Simulation summary

We ran r²SCAN on monoclinic ScGaAl$_{2}$O$_{6}$ (scandium gallium aluminum oxide) in C2/c and found that its C44 is 114 GPa, its C55 is 93.2 GPa, its C66 is 62.6 GPa, its C15 is 10.1 GPa, its C25 is 20.5 GPa and its C35 is -7.5 GPa.
When monoclinic AgRuF$_{5}$ (silver ruthenium fluoride) in C2/c is calculated with r²SCAN, the C46 is 1.5 GPa.
When tetragonal intermetallic Sc$_{5}$Ni$_{4}$Al in P4/mmm is calculated with r²SCAN, the C11 is 166 GPa, the C12 is 76.1 GPa, the C13 is 85.0 GPa, the C33 is 140 GPa, the C44 is 55.9 GPa and the C66 is 57.1 GPa.
We ran r²SCAN on orthorhombic intermetallic TaW$_{3}$Mo$_{4}$ in Pmmm and found that its C11 is 504 GPa, its C12 is 169 GPa, its C13 is 171 GPa, its C22 is 455 GPa, its C23 is 224 GPa and its C33 is 451 GPa.
When BaCu2Te2 in Pnma is calculated with r2SCAN+rVV10, the C11 is 73.3 GPa, the C12 is 37.8 GPa, the C13 is 41.7 GPa, the C22 is 97.4 GPa, the C23 is 34.8 GPa and the C33 is 101 GPa.
When C3H9AsN6O4 in P-1 is calculated with r2SCAN+rVV10, the C44 is 16.8 GPa, the C55 is 13.0 GPa, the C66 is 14.8 GPa, the C14 is -0.6 GPa, the C15 is -3.8 GPa and the C16 is 5.7 GPa.
When AlB2-type CrB$_{2}$ is calculated with r²SCAN, the C11 is 618 GPa, the C12 is 90.9 GPa, the C13 is 68.6 GPa, the C33 is 402 GPa and the C44 is 147 GPa. In experiments on it, the C11 is 583.7 GPa (single crystal, 300 K, rectangular parallelepiped resonance), the C12 is 117.3 GPa (single crystal, 300 K, rectangular parallelepiped resonance), the C13 is 119.7 GPa (single crystal, 300 K, rectangular parallelepiped resonance), the C33 is 343.3 GPa (single crystal, 300 K, rectangular parallelepiped resonance) and the C44 is 143.1 GPa (single crystal, 300 K, rectangular parallelepiped resonance).
When Sc5NSe4 in I4/m is calculated with r²SCAN, the C11 is 155 GPa, the C12 is 51.5 GPa, the C13 is 37.9 GPa, the C33 is 210 GPa, the C44 is 45.2 GPa and the C66 is 42.5 GPa.
We ran r²SCAN on cubic CuZr$_{2}$Se$_{4}$ (copper zirconium selenide) in Fd-3m and found that its C11 is 111 GPa, its C12 is 64.1 GPa and its C44 is 28.4 GPa.
We ran r²SCAN on cubic NiMn$_{2}$Te$_{4}$ (nickel manganese telluride) in Fd-3m and found that its C11 is 76.4 GPa, its C12 is 39.8 GPa and its C44 is 23.1 GPa.
When tetragonal intermetallic W$_{8}$Mo in I4/mmm is calculated with r²SCAN, the C11 is 548 GPa, the C12 is 197 GPa, the C13 is 198 GPa, the C33 is 547 GPa, the C44 is 146 GPa and the C66 is 147 GPa.
We ran r2SCAN+rVV10 on triclinic C$_{10}$H$_{14}$MnN$_{4}$O$_{8}$ in P-1 and found that its C44 is 14.6 GPa, its C55 is 10.4 GPa, its C66 is 12.1 GPa, its C14 is 4.3 GPa, its C15 is -6.1 GPa and its C16 is -5.8 GPa.